First-principles data

cadmium diarsenide (I4122), +1% biaxial strain in the (110) plane by sX-LDA → theoretical band gap 0.6 eV; vs measured: unstrained CdAs2 (I4122): band gap = 0.99 eV (300 K, optical absorption)
Rb3Tl3MgBr8 (R-3m) by DFT-HSE06 → theoretical least direct gap 4.27 eV, theoretical band gap with spin-orbit coupling 3.99 eV, theoretical least direct gap with spin-orbit coupling 3.99 eV
NdPSe4 (P-1) by r2SCAN+rVV10 shifted to the HSE06 gap → refractive index at long wavelengths 2.53, electronic permittivity 6.41, refractive index at 589 nm 2.75, birefringence at long wavelengths 0.177, birefringence at 589 nm 0.225, onset of direct absorption at 1 per μm 2.48 eV
RbCuPuCl5 (C2/c) by r2SCAN+U → field gradient Vzz (Rb) 4.91 ×10²¹ V/m², field gradient's asymmetry (Rb) 0.11, quadrupole coupling size (Rb) 15.9 MHz, highest NQR line (Rb) 7.95 MHz, field gradient Vzz (Cu) -0.85 ×10²¹ V/m², field gradient's asymmetry (Cu) 0.45
Pb2NiPuO8 (Cmmm) by r2SCAN+U → sizes of spin moments (with spin-orbit coupling, Ni) 1.70 μB, sizes of spin moments (with spin-orbit coupling, Pu) 1.95 μB
FrLiCdTe2 (I-4m2) by r2SCAN+rVV10 → field gradient Vzz (Cd) 1.63 ×10²¹ V/m², field gradient's asymmetry (Cd) 0.00, field gradient Vzz (Te) -21.3 ×10²¹ V/m², field gradient's asymmetry (Te) 0.85
CuMo2SbO8 (C2/c), at 300 K by DFT-r2SCAN → lattice thermal conductivity (a) 1.4 W/(m K), lattice thermal conductivity (b) 1.8 W/(m K), lattice thermal conductivity (c) 2.4 W/(m K)
Ta2SnO6 (C2/c), at 20 GPa by DFT-HSE06 → lattice constant a 16.35 Å, lattice constant b 4.670 Å, lattice constant c 5.040 Å, density 10.04 g/cm³, mean distance to the nearest neighbour 1.966 Å, shortest distance from Ta to its first shell of neighbours 1.878 Å